Calculated properties

a Pourbaix diagram (r2SCAN, with tabulated energies of ions and oxides) run on K2TaSbO6 [Fm-3m], pH: 7 finished: aqueous decomposition free energy ΔG_pbx at 1.23 V and pH 7 = 0.11 eV atom⁻¹, fraction of non-O, non-H atoms dissolved or released as gas at pH 7 and 1.23 V = 70 %, volume ratio of oxygen-containing solid products to the parent phase at pH 7 and 1.23 V = 0.4